DFT results

## MgTa2O6 (P42/mnm), Fe substituting for Mg, 1 in 4
B3LYP results
remark: doubtful
computed widest gap in the density of states around EF: 2.762 eV
expt.: MgTa2O6 (P42/mnm): optical gap = 4.28 eV (at an unstated temperature, from the absorption edge in transmission, on a single crystal)